Computed values

Within vdW-DF2, Sr$_{8}$BaLaZn$_{2}$ (space group I4/mmm) is found to have a density of states within about 0.4 eV of the Fermi level of 1.482 states/eV per atom. Within r2SCAN+rVV10, rhombohedral Ba$_{2}$NF (0001) on trigonal ZrSe$_{2}$ (0001) is found to have a work of separation of 0.58 J/m² and a shortest distance across of 3.07 Å. Ba$_{3}$Ca$_{2}$As$_{4}$ (space group C2/m) was studied in r2SCAN+rVV10, where its interband onset equals 0.35 eV, its sunlight absorbed by an opaque piece equals 70 %, its daylight through a 10 nm film equals 48 %, its width of hyperbolic range equals 0.00 eV and its mean interband ε2 from 800 to 2500 nm equals 0.84. Within PET-OMat-S (machine-learned potential), KNaZnTe2 (space group I-4m2) is found to have a bulk modulus of 18 GPa. Within r2SCAN+rVV10, cryolite-type sodium yttrium chloride is found to have an isochoric specific heat at 298 K of 0.640 J/(g K). Within RPA@r2SCAN, RhNiAs (space group F-43m) (remark: doubtful: it includes the strain energy of another functional's geometry) is found to have a formation energy of -0.28 eV per atom. Within r2SCAN+rVV10, Fm-3m SrO(100) on Pna21 CdP2(100) is found to have a work of separation of 0.764 J/m², a shortest distance across of 2.30 Å and an interface dipole of -1.90 eV. LaFe$_{2}$P$_{2}$ (space group I4/mmm) was studied in r2SCAN meta-GGA, where its states at the Fermi level equals 0.43 per eV per atom. LiCoS$_{2}$ (space group P-3m1) was studied in r2SCAN meta-GGA, where its electron mass (in the ab plane) equals 0.74 m_e and its electron mass (along c) equals 1.2 m_e. BaPtIn2Sn (space group I4mm) was studied in r2SCAN meta-GGA (remark: metallic, and in good metals electrons carry most of the heat), where its bulk over shear modulus equals 2.45, its longitudinal sound speed equals 3.39 km/s, its transverse sound speed equals 1.74 km/s, its mean sound speed equals 1.95 km/s, its Debye temperature equals 194 K and its minimum lattice thermal conductivity equals 0.42 W/(m K). The (010) surface of Ca6Cu2Sn7 (space group C2/m) (ending in Ca6Cu2Sn7 over Ca6Cu2Sn7) was studied in r2SCAN meta-GGA, where its tensile surface stress averaged over directions equals 0.6 N/m. Within a hybrid's calculation of manganese's light (HSE06 ΔSCF on r2SCAN+U's structure, scaled to measurement), Mg$_{3}$Sn$_{2}$O$_{7}$ (space group Cmc2$_{1}$) is found to have an energy of Mn²⁺'s emission of 1.881 eV. V$_{3}$O$_{4}$ (space group I4$_{1}$md) (transition: Néel) was studied in HSE06 fit to orders, Monte Carlo, where its Néel temperature by the fit to orders in HSE06 equals 411 K. In$_{3}$AsSb$_{2}$ (space group Cm) (+1.6% axial strain in the [010] direction) was studied in SG4, where its density of states within about 0.2 eV of the Fermi level equals 0.404 states/eV per atom. the (001) C$_{9}$H$_{11}$Cu$_{2}$N$_{15}$ surface (space group P-1) (top layer HN, then N, from the bulk band edges) was studied in HSE06 hybrid DFT, where its surface ionization energy equals 6.93 eV. Within r2SCAN with HSE06 band edges, the V$_\text{Se}$ defect in cobalt phosphoselenide (space group Pbca) (under the most favorable growth conditions for the defect) is found to have a formation energy with Fermi level at valence band top (charge +2) of 1.82 eV, a formation energy with Fermi level at valence band top (charge +1) of 2.32 eV, a formation energy with Fermi level at valence band top (charge 0) of 2.96 eV and a formation energy with Fermi level at valence band top (charge -3) of 7.54 eV.